crystal, space group, case, functional, remark, enthalpy of formation [eV/atom], measured
Cr2KO4, "C2/m, monoclinic", -, PBE, -, -1.92, -
RuLiF6, "R-3, rhombohedral", -, PBE, -, -2.12, -
WNbTlO6, "Ima2, orthorhombic", -, r2SCAN, -, -2.37, -
LaCuGa3, I4mm, -, r2SCAN, -, -0.61, -
La2CuGaSi, C2/m, -, r2SCAN, -, -0.64, -
YSnF, P4/nmm, -, PBEsol, -, -1.90, -
trilithium hexafluorovanadate (Li3VF6), "C2/m, monoclinic", -, r2SCAN+U, -, -3.17, -
Al6GaBAs8, P3m1, -, PBEsol, -, -0.27, -
SmSF, "P4/nmm, tetragonal", -, r2SCAN, -, -3.38, -
Tilden's reagent (NOCl), "Pnma, orthorhombic", -, r2SCAN+D4, -, -0.05, -
Al4AsP3, P-43m, -, PET-OMAD-S (machine-learned potential), -, -0.53, -
KSrCrF6, P63, -, r2SCAN+U, -, -3.46, -
Ba4ZnTiTa2O12, P4/mmm, -, r2SCAN, -, -3.17, -
L21 InMnNi2, -, -, PBE, -, -0.07, "formation enthalpy = -98 kJ/mol, or -0.254 eV per atom (by direct reaction calorimetry)"
half-Heusler NiTiSi, -, -, LDA, doubtful: it includes the strain energy of another functional's geometry, -0.85, -
ordered Si0.5Ge0.5, "P-6m2, hexagonal", -, rSCAN, -, 0.03, -
SbN2S2Cl5, C2/m, -, r2SCAN+D4, -, -0.26, -
MnSb2, I4/mcm, -, r2SCAN, -, 0.00, -
Hf2TaC2N, P-3m1, -, PBE, -, -1.20, -
Y2YbO4Cl, "P4/mmm, tetragonal", -, r2SCAN, -, -3.40, -
NiRu3Si8, Pm-3m, -, SevenNet-0 (machine-learned potential), -, -0.38, -
WSi, "Pm-3m, cubic", -, SevenNet-l3i5 (machine-learned potential), -, 0.00, -
Y2LaScSi4O14, C2, -, r2SCAN, doubtful: it includes the strain energy of another functional's geometry, -3.41, -
ThNiN2, "P-42_1m, tetragonal", -, r2SCAN, -, -1.07, -
UNTe, "P4/nmm, tetragonal", -, r2SCAN+rVV10, -, -1.46, -
LuSF, P4/nmm, -, r2SCAN, -, -3.23, -
Au3KAs2, "P1, triclinic", spin-restricted, r2SCAN, -, -0.26, -
LiMgIn4, I4/mcm, -, r2SCAN, -, -0.11, -
B3Se4S, "P2_1/c, monoclinic", -, r2SCAN+rVV10, -, -0.21, -
manganic fluoride (MnF3), "C2/c, monoclinic", -, HSE06, -, -2.73, formation enthalpy = -1071.1 kJ/mol (298 K)
alpha-palladous chloride, -, -, r2SCAN+rVV10, -, -0.66, formation enthalpy = -189.9 kJ/mol (298 K)
Bi2Ni9S8, P4/mmm, -, r2SCAN+rVV10, -, -0.42, -